TbNiH3SO7 (P212121, 52 atoms per cell, 223 K, diffraction) by measurement -> cell volume 533 Å³, or 10.25 Å³ per atom
Eu5Si3O12F (P63/m, Z = 2, diffraction) by measurement -> cell volume 555.9 Å³, or 13.24 Å³ per atom
LaOF (γ, PbFCl type, P4/nmm, 6 atoms per cell) by measurement -> cell volume 97.94 Å³, or 16.32 Å³ per atom
MnS (γ, wurtzite, P63mc, 4 atoms per cell) by measurement -> cell volume 88.35 Å³, or 22.09 Å³ per atom
Ba5Yb8Zn4O21 (I4/m, 76 atoms per cell, diffraction) by measurement -> cell volume 1052 Å³, or 13.84 Å³ per atom
PtSn (NiAs type, P63/mmc, 4 atoms per cell, 298 K) by measurement -> cell volume 79.29 Å³, or 19.82 Å³ per atom
LuGeRu (Pnma, Z = 4, diffraction) by measurement -> cell volume 213.8 Å³, or 17.81 Å³ per atom
NH14SmC4O8Cl2 (P21, 60 atoms per cell, 293 K, diffraction) by measurement -> cell volume 641.9 Å³, or 10.70 Å³ per atom